Calculated properties

- K2MgH4 (I4/mmm): r2SCAN mass-specific isochoric heat capacity at 298 K 0.990 J/(g K)
- ScZr2Ag (Pmma): r2SCAN CIE 1976 lightness 82, a* (CIELAB colour) -2, CIELAB b* 4, chroma C* 5
- Pt(111) contact to 1L phosphorene: r2SCAN+rVV10 with HSE06 band edges (remark: this method failed a lab check: a barrier's change between two contacts, against spectra) n-type SBH 0.388 eV, p-type SBH 1.129 eV
- La7Al (Fm-3m), keeping the La7In lattice: HSE06 calculated band-gap energy 0.00 eV
- ErBO3 (R-3c), (10-14) surface: r2SCAN (remark: 4f levels left out) valence band maximum below the vacuum level 6.37 eV
- CrFe14Ga (Cmmm): r2SCAN occupation n_3d per Cr atom 5.0, Cr 3d-band center vs. E_F (occupied states) -3.18 eV, occupation n_3d per Fe atom 6.8, Fe 3d-band center vs. E_F (occupied states) -2.52 eV, occupation n_4s per Ga atom 1.3, Ga 4s-band center vs. E_F (occupied states) -7.85 eV
- Co3PtNi2 (I41/amd): PET-OMat-S (machine-learned potential) B_0 168 GPa
- Ag3VS4 (P-43m): r2SCAN+rVV10 and r2SCAN Raman shift Δν̃ of the most intense peak 301 cm-1, percentage of the total Raman spectral area in the strongest line 43, scattering efficiency of the strongest Raman line 2500 ×10⁻⁹ per cm per sr, spectrally integrated Raman efficiency (all bands) 5800 ×10⁻⁹ per cm per sr, average high-frequency dielectric constant ε_∞ 5.48
- Pd2Ga (Pnma): r2SCAN cell volume per atom 14.6 Å³ per atom [observed: volume = 14.43 Å³/atom (295 K, diffraction)]
- HfMo4 (C2/m): r2SCAN ⟨V_Bader⟩(Hf) 14.0 Å3, ⟨V_Bader⟩(Mo) 17.2 Å3
- CdCl2(0001)/Ba2ZnSb2(110): r2SCAN+rVV10 with HSE06 band edges valence band discontinuity ΔE_v (positive if higher in CdCl2) -4.46 eV, conduction band discontinuity ΔE_c (positive if higher in CdCl2) -0.21 eV
- CaRh2GaSn (P4/nmm): r2SCAN ⟨V_Bader⟩(Ca) 14.1 Å3, ⟨V_Bader⟩(Rh) 23.2 Å3, ⟨V_Bader⟩(Ga) 16.1 Å3, ⟨V_Bader⟩(Sn) 22.1 Å3
- AgTaO3/NaTaO3 heterostructure on LSAT(001): a dielectric-dependent hybrid+SOC (remark: this method failed a lab check: barrier for electrons) conduction band discontinuity ΔE_c (positive if higher in NaTaO3) 0.310 eV
- BaTe (Pm-3m), n-type conduction: HSE06+SOC maximum PF/τ at 300 K with a Seebeck coefficient of at least 100 μV/K in magnitude 6.8 ×10¹⁰ W/(m K² s), maximum PF/τ at 600 K with a Seebeck coefficient of at least 100 μV/K in magnitude 24 ×10¹⁰ W/(m K² s), maximum PF/τ at 900 K with a Seebeck coefficient of at least 100 μV/K in magnitude 56 ×10¹⁰ W/(m K² s)
- AgRuTe4 (P2/m), (10-2) surface: r2SCAN surface energy per unit area 0.48 J/m^2
- scheelite-type ZrSiO4, Al_Zr defect: r2SCAN with HSE06 band edges (remark: further charges may be stable) 300 K emission peak width (FWHM) for capture of a CBM electron by the 0 charge state 0.72 eV
- MnCu4ZnAl2 (P4/mmm): r2SCAN average DOS within approximately ±0.4 eV of the Fermi level 0.322 states/eV per atom, spin polarization ratio near the Fermi energy -18.25 %, largest on-site spin moment 3.637 μB
- InSb(111)A with a Ta2AlC(0001) overlayer: r2SCAN+rVV10 (remark: this method failed a lab check: work of separation) interfacial work of separation 3.05 J/m^2
- CaWF6 (R-3): r2SCAN+U (remark: without LO-TO splitting) ω_max(Γ) 638 cm-1
- Ga5Al3N4P4 (Pm), neutral V_N defect (site 2 of 4), vs. pure elements, 32 atoms/cell: HSE06 (remark: doubtful: it includes the strain energy of another functional's geometry) ΔE_f 2.69 eV
- LaCuO3 (Ama2): r2SCAN0 calculated band-gap energy 3.28 eV
- Ni2MnSnO6 (R3): r2SCAN+U r.m.s. amplitude of thermal vibration of Ni along the c-axis at T = 298 K 0.064 Å, r.m.s. amplitude of thermal vibration of Ni transverse to the c-axis at T = 298 K 0.060 Å, r.m.s. amplitude of thermal vibration of Mn along the c-axis at T = 298 K 0.053 Å, r.m.s. amplitude of thermal vibration of Mn transverse to the c-axis at T = 298 K 0.051 Å, r.m.s. amplitude of thermal vibration of Sn along the c-axis at T = 298 K 0.055 Å, r.m.s. amplitude of thermal vibration of Sn transverse to the c-axis at T = 298 K 0.053 Å
- Zr4AuZn (P4/mmm): r2SCAN B_0 114 GPa
- Mn2Fe3Ga3 (Cmmm): r2SCAN total magnetic moment per atom 1.63 μB/atom
- MoO3 (Pc): r2SCAN and r2SCAN+rVV10 (remark: signs depend on the cell's orientation) linear electrooptic coefficient r11 (electronic only) -6.78 pm/V, linear electrooptic coefficient r42 (electronic only) 4.40 pm/V, linear electrooptic coefficient r33 (electronic only) 6.20 pm/V, linear electrooptic coefficient r23 (electronic only) 3.86 pm/V, linear electrooptic coefficient r13 (electronic only) 0.30 pm/V, linear electrooptic coefficient r31 (electronic only) -0.33 pm/V
- D019 Ti3Sn: BEEF-vdW (remark: doubtful: it includes the strain energy of another functional's geometry) formation energy -0.27 eV per atom
- CrFe3Rh12 (P4/mmm): r2SCAN plasma energy 4.91 eV, rms Fermi velocity ⟨v_F²⟩^(1/2) 3.96 ×10⁵ m/s, resistivity–mean free path product (ρλ) 8.95 ×10⁻¹⁶ Ω m², ω_p,min 4.35 eV, ħω_p (max) 5.17 eV, ρ_0λ along the best axis 8.20 ×10⁻¹⁶ Ω m²
- tetragonal BaTiO3, XPS Ba 3d5/2 signal: HSE06 binding energy relative to the valence band maximum 772.60 eV
- ThPSe (P4/nmm), n-type conduction: r2SCAN+SOC (remark: The undoped crystal's own electrons and holes change the coefficient by 10 μV/K or more up to 10²¹ per cm³ at 300 K, up to 10²¹ at 600 K and up to 10²¹ at 900 K, and the second set's often at heavier doping and lower temperature too. Those values, of which some even have their sign reversed, hang on the overlap, and on giving electrons and holes the same relaxation time. r2SCAN can close a real gap) Seebeck coefficient (1e+21 cm⁻³ doping, 600 K) 1 μV K⁻¹
- WFe2Ir (P4/mmm): r2SCAN Fe spin moment magnitude (with SOC) 2.36 μB
- rubidium iron feldspar (RbFeSi3O8): HSE06 magnitude of the largest Fe magnetic moment within atomic spheres 3.87 μB, magnitude of the largest O magnetic moment within atomic spheres 0.13 μB
- CaMg2Bi2 (P-3m1): LAK lattice constant a 4.809 Å, unit cell dimension c 7.796 Å [observed: a = 4.733, c = 7.678 Å (CaAl2Si2 type, trigonal, 300 K, neutron powder diffraction)]